Simulation summary

[DFT-r2SCAN] SnGeS₃, ultrathin sheet, in-plane strain: +3%, biaxial: ΔE vs. the undeformed cell = 6.010 meV atom⁻¹, avg. in-plane σ_2D (tension > 0) = 0.942 N/m
[DFT-r2SCAN] Fe₃Si₂ (R-3m, rhombohedral), (01-12) facet: specific surface energy = 1.9 J/m²
[DFT-r2SCAN] Fe3Ga (Pm-3n): site-projected magnetic moment of Fe = 2.70 μ_B, site-projected magnetic moment of Ga = -0.16 μ_B; vs measured: Fe3Ga (Fm-3m): ordered moment = 1.7 μB (for Fe)
[DFT-HSE06] melt-quenched amorphous silicon-nitrogen-oxygen (40 at.% Si, 40 at.% N and 20 at.% O), silicon-on-oxygen antisite (Si_O), average over sites (remark: this method failed its lab check in oxides; a learned potential made the glass): effective correlation energy U for charge state +1 = 0.00 eV, effective correlation energy U for charge state 0 = 1.63 eV, effective correlation energy U for charge state -1 = 0.13 eV